LaRu4Sb12 in Im-3 by BLYP => lattice parameter a 9.599 angstrom [experiment: a = 9.27 Å (X-ray diffraction)]
K2Au2SnS4 in P-1 by MS2 => lattice parameter a 7.368 angstrom, b lattice parameter 8.304 angstrom, c-axis lattice parameter 9.070 angstrom, unit-cell parameter α 72.58 degrees, beta 83.36 degrees, γ 69.19 degrees
trigonal MgZnO₂ in P3m1, trigonal, [11-20] axis strained uniaxially by +3% by r2SCAN => lattice parameter a 3.256 angstrom, c-axis lattice parameter 5.078 angstrom, density ρ 4.245 g/cc, average nearest-neighbor distance ⟨dNN⟩ 1.976 angstrom, shortest Mg nearest-neighbour distance 1.966 angstrom, d_max from Mg to its first coordination shell 1.986 angstrom
trigonal Pt₂Bi₃Te in P-3, trigonal, bismuth-site molybdenum, 1 of 18 replaced by r2SCAN => lattice parameter a 8.182 angstrom, c-axis lattice parameter 5.518 angstrom, average of the 3 shortest interatomic distances from the doping site 2.518 angstrom, volumetric strain based on volume per atom -1.201 %
rhombohedral Cd₄Zn₃S₆Se in R3m, rhombohedral, pressurized to 3 GPa by HSE06 => lattice parameter a 3.969 angstrom, c-axis lattice parameter 69.25 angstrom, density ρ 4.836 g/cc, average nearest-neighbor distance ⟨dNN⟩ 2.412 angstrom, shortest Zn nearest-neighbour distance 2.311 angstrom, d_max from Zn to its first coordination shell 2.423 angstrom
tetragonal AgCuZnGeTe₄ in I-4, tetragonal by r2SCAN => lattice parameter a 6.132 angstrom, c-axis lattice parameter 12.28 angstrom
rhombohedral CoCuSn₄ in R-3m, rhombohedral by r2SCAN => lattice parameter a 4.440 angstrom, c-axis lattice parameter 21.69 angstrom, density ρ 8.037 g/cc, average nearest-neighbor distance ⟨dNN⟩ 2.672 angstrom, shortest nearest-neighbor distance 2.632 angstrom
orthorhombic ScIn₂AlN₄ in Cmmm, orthorhombic, [001] axis strained uniaxially by -2% by r2SCAN => lattice parameter a 6.356 angstrom, b lattice parameter 9.045 angstrom, c-axis lattice parameter 3.128 angstrom, density ρ 6.605 g/cc, average nearest-neighbor distance ⟨dNN⟩ 2.187 angstrom, shortest N nearest-neighbour distance 2.130 angstrom
rhombohedral YAl₃O₆ in R3, rhombohedral by r2SCAN => lattice parameter a 5.021 angstrom, c-axis lattice parameter 13.19 angstrom, density ρ 4.599 g/cc, average nearest-neighbor distance ⟨dNN⟩ 1.903 angstrom, shortest Al nearest-neighbour distance 1.851 angstrom, d_max from Al to its first coordination shell 1.976 angstrom
cubic BaSrMgWO₆ in F-43m, cubic by r2SCAN => lattice parameter a 8.022 angstrom, density ρ 6.807 g/cc, average nearest-neighbor distance ⟨dNN⟩ 2.127 angstrom, shortest Mg nearest-neighbour distance 2.081 angstrom, d_max from Mg to its first coordination shell 2.081 angstrom
SnGeS3 in P-31m by r²SCAN+rVV10 => lattice parameter a 6.389 angstrom, c-axis lattice parameter 6.488 angstrom, density ρ 4.163 g/cc, average nearest-neighbor distance ⟨dNN⟩ 2.330 angstrom [experiment: SnGeS3 (monoclinic, P21/c): density 3.879 g/cm³ (calculated from X-ray cell)]
tetragonal Cu₂HgSnS₄ in I-42m, tetragonal by r2SCAN => lattice parameter a 5.589 angstrom, c-axis lattice parameter 10.93 angstrom, density ρ 5.590 g/cc, average nearest-neighbor distance ⟨dNN⟩ 2.358 angstrom, shortest Cu nearest-neighbour distance 2.308 angstrom, d_max from Cu to its first coordination shell 2.308 angstrom [experiment: a = 5.57 Å, density 5.56 g/cm³ (tetragonal, directly measured, not X-ray)]